Simulation summary

## CaCoP2O7 (space group P-1), 300 K
r2SCAN+U results
lattice component of thermal conductivity (κl): 1.9 W/m-K
isotopically pure lattice thermal conductivity: 1.9 W/m-K
polycrystalline lattice thermal conductivity (100 nm grain size): 1.7 W/m-K
lattice thermal diffusivity (D_lat): 0.80 mm²/s
ρc_v: 2.40 MJ/(m³ K)
specific-heat-weighted anharmonic phonon linewidth in percent of frequency: 3.8

## Ba2ZnS3 (space group Pnma), 600 K
r2SCAN+rVV10 results
κ_lat (a axis): 0.90 W/m-K
lattice thermal conductivity κl in the b direction: 1.3 W/m-K
κ_lat (c axis): 0.94 W/m-K

## CsTbCdTe3 (space group Cmcm), 300 K
r2SCAN+rVV10 results
lattice component of thermal conductivity (κl): 1.0 W/m-K
isotopically pure lattice thermal conductivity: 1.0 W/m-K
polycrystalline lattice thermal conductivity (100 nm grain size): 0.83 W/m-K
lattice thermal diffusivity (D_lat): 0.94 mm²/s
ρc_v: 1.10 MJ/(m³ K)
specific-heat-weighted anharmonic phonon linewidth in percent of frequency: 2.2

## NiCoFeO4 (space group Imma), 300 K
r2SCAN+U results
κ_lat (a axis): 42 W/m-K
lattice thermal conductivity κl in the b direction: 38 W/m-K
κ_lat (c axis): 38 W/m-K

## K3MoO3(PO4) (space group C2/m), 300 K
r2SCAN results
κ_lat (a axis): 0.86 W/m-K
lattice thermal conductivity κl in the b direction: 0.75 W/m-K
κ_lat (c axis): 0.84 W/m-K

## Rb2Ti(IO3)6 (space group R-3), 600 K
r2SCAN results
lattice component of thermal conductivity (κl): 0.91 W/m-K
isotopically pure lattice thermal conductivity: 0.92 W/m-K
polycrystalline lattice thermal conductivity (100 nm grain size): 0.88 W/m-K
lattice thermal diffusivity (D_lat): 0.38 mm²/s
ρc_v: 2.38 MJ/(m³ K)
specific-heat-weighted anharmonic phonon linewidth in percent of frequency: 7.3

## Ca2Ga2Se2S3 (space group P-3m1), 300 K
r2SCAN+rVV10 results
κ_lat (a axis): 14 W/m-K
lattice thermal conductivity κl in the b direction: 14 W/m-K
κ_lat (c axis): 1.3 W/m-K

## LuOBr (lutetium oxybromide) (space group P4/nmm), 600 K
r2SCAN+rVV10 results
lattice component of thermal conductivity (κl): 2.7 W/m-K
isotopically pure lattice thermal conductivity: 2.7 W/m-K
polycrystalline lattice thermal conductivity (100 nm grain size): 2.4 W/m-K
lattice thermal diffusivity (D_lat): 1.3 mm²/s
ρc_v: 2.05 MJ/(m³ K)
specific-heat-weighted anharmonic phonon linewidth in percent of frequency: 4.2

## SrAgScSe3 (space group P21/m), 300 K
r2SCAN results
κ_lat (a axis): 1.0 W/m-K
lattice thermal conductivity κl in the b direction: 1.6 W/m-K
κ_lat (c axis): 0.93 W/m-K

## RbLiO (space group Pnma), 300 K
r2SCAN results
κ_lat (a axis): 1.2 W/m-K
lattice thermal conductivity κl in the b direction: 5.6 W/m-K
κ_lat (c axis): 0.73 W/m-K

## BaSr2As4 (space group Fdd2), 600 K
r2SCAN+rVV10 results
κ_lat (a axis): 0.79 W/m-K
lattice thermal conductivity κl in the b direction: 0.80 W/m-K
κ_lat (c axis): 0.68 W/m-K

## Gd2Si2O7 (space group P21/c), at 300 K
r2SCAN results
lattice component of thermal conductivity (κl): 2.9 W/m-K
isotopically pure lattice thermal conductivity: 2.9 W/m-K
polycrystalline lattice thermal conductivity (100 nm grain size): 2.3 W/m-K
lattice thermal diffusivity (D_lat): 1.2 mm²/s
ρc_v: 2.40 MJ/(m³ K)
specific-heat-weighted anharmonic phonon linewidth in percent of frequency: 1.8

## MnPS3 (space group P-31m), at 600 K
r2SCAN+rVV10 results
κ_lat (a axis): 3.1 W/m-K
lattice thermal conductivity κl in the b direction: 3.1 W/m-K
κ_lat (c axis): 0.85 W/m-K

## Ca2GaVO6 (space group P21/c), 300 K
r2SCAN results
κ_lat (a axis): 4.1 W/m-K
lattice thermal conductivity κl in the b direction: 4.0 W/m-K
κ_lat (c axis): 4.3 W/m-K

## CsCl-type FeCo, 600 K
r2SCAN results
remark: metallic, and in good metals electrons carry most of the heat; by PBEsol, their part is 310 W/(m K) at 300 K; the lattice part leaves out scattering by electrons, so may be too high
lattice component of thermal conductivity (κl): 43 W/m-K
isotopically pure lattice thermal conductivity: 43 W/m-K
polycrystalline lattice thermal conductivity (100 nm grain size): 32 W/m-K
lattice thermal diffusivity (D_lat): 12 mm²/s
ρc_v: 3.53 MJ/(m³ K)
specific-heat-weighted anharmonic phonon linewidth in percent of frequency: 0.49

## SrFe2O4 (space group P21/m), 300 K
r2SCAN+U results
lattice component of thermal conductivity (κl): 7.4 W/m-K
isotopically pure lattice thermal conductivity: 7.4 W/m-K
polycrystalline lattice thermal conductivity (100 nm grain size): 4.7 W/m-K
lattice thermal diffusivity (D_lat): 2.8 mm²/s
ρc_v: 2.66 MJ/(m³ K)
specific-heat-weighted anharmonic phonon linewidth in percent of frequency: 2.4

## Sr3Te2Se (space group P-3m1), 300 K
r2SCAN+rVV10 results
lattice component of thermal conductivity (κl): 6.6 W/m-K
isotopically pure lattice thermal conductivity: 6.8 W/m-K
polycrystalline lattice thermal conductivity (100 nm grain size): 4.7 W/m-K
lattice thermal diffusivity (D_lat): 5.6 mm²/s
ρc_v: 1.17 MJ/(m³ K)
specific-heat-weighted anharmonic phonon linewidth in percent of frequency: 0.85

## SrCaIn4O8 (space group R3m), 300 K
r2SCAN results
lattice component of thermal conductivity (κl): 5.7 W/m-K
isotopically pure lattice thermal conductivity: 5.8 W/m-K
polycrystalline lattice thermal conductivity (100 nm grain size): 3.3 W/m-K
lattice thermal diffusivity (D_lat): 2.5 mm²/s
ρc_v: 2.31 MJ/(m³ K)
specific-heat-weighted anharmonic phonon linewidth in percent of frequency: 2.0

## La2MgZnS5 (space group Cmc21), 600 K
r2SCAN results
κ_lat (a axis): 1.7 W/m-K
lattice thermal conductivity κl in the b direction: 1.1 W/m-K
κ_lat (c axis): 1.1 W/m-K

## Ni5O8 (space group R-3m), 600 K
r2SCAN+U results
κ_lat (a axis): 17 W/m-K
lattice thermal conductivity κl in the b direction: 17 W/m-K
κ_lat (c axis): 5.4 W/m-K

## half-Heusler HfNiSn (space group F-43m), at 300 K
r2SCAN results
lattice component of thermal conductivity (κl): 19 W/m-K
isotopically pure lattice thermal conductivity: 20 W/m-K
polycrystalline lattice thermal conductivity (100 nm grain size): 9.9 W/m-K
lattice thermal diffusivity (D_lat): 9.1 mm²/s
ρc_v: 2.09 MJ/(m³ K)
specific-heat-weighted anharmonic phonon linewidth in percent of frequency: 0.54
experiment: thermal conductivity = 6.7 W/(m K) (300 K)

## Co2FeO4 (iron cobaltite) (space group Imma), 300 K
r2SCAN+U results
lattice component of thermal conductivity (κl): 32 W/m-K
isotopically pure lattice thermal conductivity: 32 W/m-K
polycrystalline lattice thermal conductivity (100 nm grain size): 13 W/m-K
lattice thermal diffusivity (D_lat): 10 mm²/s
ρc_v: 3.04 MJ/(m³ K)
specific-heat-weighted anharmonic phonon linewidth in percent of frequency: 0.91

## Hg2NpO4 (space group P-1), 300 K
r2SCAN+rVV10 results
κ_lat (a axis): 4.4 W/m-K
lattice thermal conductivity κl in the b direction: 1.8 W/m-K
κ_lat (c axis): 2.9 W/m-K

## BaZnOTe (space group P63mc), 300 K
r2SCAN+rVV10 results
κ_lat (a axis): 3.9 W/m-K
lattice thermal conductivity κl in the b direction: 3.9 W/m-K
κ_lat (c axis): 2.0 W/m-K